r2SCAN predicts that IrLaPF in P4/nmm has a permittivity at 633 nm (ε1) of 11 and a permittivity at 633 nm (ε2) of 13. r2SCAN gives In3Pt2Ti3 in P-62m an interband ε2 (0.5 eV) of 55, an interband ε2 (0.75 eV) of 60, an interband ε2 (1 eV) of 47, an interband ε2 (1.25 eV) of 40, an interband ε2 (1.5 eV) of 33 and an interband ε2 (2 eV) of 24. r2SCAN+U gives HfIn2MnO6 in R3 a quadrupole coupling size (Hf) of 909 MHz and a highest NQR line (Hf) of 195 MHz. r2SCAN gives AuCu3Pd in C2/c a formation energy of -0.1 eV/atom. r2SCAN gives Ti5Te4 in I4/m an elastic constant (C11) of 74.7 GPa, an elastic constant (C12) of 48.4 GPa, an elastic constant (C13) of 19.4 GPa, an elastic constant (C33) of 55.6 GPa, an elastic constant (C44) of 36.7 GPa and an elastic constant (C66) of 41.2 GPa. PBEsol+DMFT gives Al2CoRh4Cr in P4/mmm a largest lasting moment of a d shell in the paramagnet of 2.927 μB and a largest instantaneous moment of a d shell of 3.272 μB. r2SCAN predicts that Ga2Rh4NiMn in P4/mmm has a mean interband ε2 from 800 to 2500 nm of 28. r2SCAN gives thortveitite-type Lu2Si2O7 a mean phonon frequency (Lu) of 138 cm-1, a mean phonon frequency (Si) of 593 cm-1 and a mean phonon frequency (O) of 497 cm-1. HSE06 predicts that the neutral V_{Te} defect (4-fold site) in Bi2Sr2O2Te3 in C2/m (27 atoms per supercell) has a theoretical widest gap near the Fermi level of 1.036 eV and a theoretical gap between filled and empty levels of 1.036 eV. PBEsol predicts that the neutral V_{Ga} defect (4-fold site) in Ga3ZnAg4La2 in P-4m2 (30-atom host supercell, chemical potentials taken from the elemental phases) has a formation energy of 1.4 eV. r2SCAN gives Pt3Pd3Rh2 in Immm a magnetisation of 0.45 T and a spin polarisation at Fermi level of 1 %. r2SCAN+rVV10 gives AlCsCl4 in Pnma (remark: without LO-TO splitting) a highest zone-center phonon frequency of 528 cm-1. Measurements on AlCsCl4 (Pnma) find a highest zone-centre phonon of 503 cm⁻¹ (Raman).